WC run on NbTi3C2N2 (No. 166), at 3 GPa finished: density of states within about 0.2 eV of the Fermi level = 0.370 states/eV per atom
vdW-DF3-opt2 run on Ti2LaBaS5 (No. 123) finished: density of states within about 0.2 eV of the Fermi level = 0.408 states/eV per atom
WC run on Sn2Pd (No. 225) finished: density of states within about 0.2 eV of the Fermi level = 0.400 states/eV per atom, mean Fermi velocity = 9.503 10⁵ m/s
r²SCAN-L run on Mn2PbS6 (No. 162) (remark: not the ground state) finished: density of states within about 0.2 eV of the Fermi level = 0.456 states/eV per atom, spin polarisation near the Fermi level = 56.05 %, largest spin moment on one atom = 2.763 μB
rev-vdW-DF2 run on ZnRhRuZr (No. 47) finished: density of states within about 0.2 eV of the Fermi level = 0.584 states/eV per atom, mean Fermi velocity = 3.849 10⁵ m/s
DFT-PBEsol run on SnSi4CGe4 (No. 119) finished: density of states within about 0.2 eV of the Fermi level = 0.198 states/eV per atom
HISS run on AlAg2Ti (No. 225), keeping the TiCu2Al lattice finished: density of states within about 0.2 eV of the Fermi level = 0.333 states/eV per atom, mean Fermi velocity = 6.212 10⁵ m/s, shear modulus (Hill average) = 67.78 GPa, Young's modulus (Hill average) = 189.2 GPa, elastic constant C11 = 324.6 GPa, elastic constant C12 = 290.8 GPa
DFT-r2SCAN run on Zr2Si (No. 139), (100) surface plane, 9.7 Å thick layer finished: density of states within about 0.2 eV of the Fermi level = 0.969 states/eV per atom
DFT-PBEsol run on W2Pd2TiHf (No. 44) finished: density of states within about 0.2 eV of the Fermi level = 1.034 states/eV per atom
DFT-PBEsol run on L12 Pt3Cr (No. 221), -1.5% equibiaxial strain in (001) finished: density of states within about 0.2 eV of the Fermi level = 1.155 states/eV per atom, spin polarisation near the Fermi level = 58.23 %, largest spin moment on one atom = 2.647 μB, energy relative to the unstrained cell = 8.135 meV/atom, mean in-plane stress, positive in tension = -6.286 GPa [measured: unstrained Pt3Cr (Pm-3m): ordered moment = 2.88 μB (for Cr, polarized neutron diffraction)]
DFT-r2SCAN run on AlBNP (Pmm2), -2% biaxial strain in the (010) plane finished: density of states within about 0.2 eV of the Fermi level = 0.147 states/eV per atom, mean in-plane stress, positive in tension = -4.688 GPa
PBEsol+U run on SmLiS2 (No. 166) finished: density of states within about 0.2 eV of the Fermi level = 0.988 states/eV per atom, mean Fermi velocity = 1.370 10⁵ m/s, spin polarisation near the Fermi level = 87.99 %, largest spin moment on one atom = 5.249 μB
DFT-HSE06 run on ZnPbSSe (No. 10) finished: density of states within about 0.2 eV of the Fermi level = 0.128 states/eV per atom
MS1 run on CuRuP (No. 216) finished: density of states within about 0.2 eV of the Fermi level = 0.475 states/eV per atom, mean Fermi velocity = 6.304 10⁵ m/s
HSEsol run on Bi2AuY (No. 129) finished: density of states within about 0.2 eV of the Fermi level = 0.334 states/eV per atom
optB88-vdW run on SnLu2Cl2 (No. 164) finished: density of states within about 0.2 eV of the Fermi level = 0.234 states/eV per atom, shear modulus (Hill average) = 11.84 GPa, Young's modulus (Hill average) = 31.32 GPa, elastic constant C11 = 52.69 GPa, elastic constant C12 = 25.86 GPa, elastic constant C13 = 20.82 GPa